{"compound": "rutile IrO₂", "method": "PET-OMAD-S (machine-learned potential)", "mean atomic volume [Å^3/atom]": 10.5, "lab value": "volume 10.68 Å³/atom (diffraction)"}
{"compound": "Li11Fe2N7", "space_group": "P1", "method": "DFT-r2SCAN", "ρ [g/cm^3]": 2.53, "energy relative to competing phases [meV per atom]": 6, "energy of cohesion [eV/atom]": 3.52}
{"compound": "HfPd3", "space_group": "P63/mmc", "method": "DFT-r2SCAN", "ρ [g/cm^3]": 13.11, "energy relative to competing phases [meV per atom]": 32, "energy of cohesion [eV/atom]": 5.54, "density of states at the Fermi energy [per eV per atom]": 0.32}
{"compound": "ZrPd₃", "space_group": "#166", "method": "the RPA on formation and cohesion (on PBEsol's orbitals)", "RPA cohesive energy [eV/atom]": 5.02}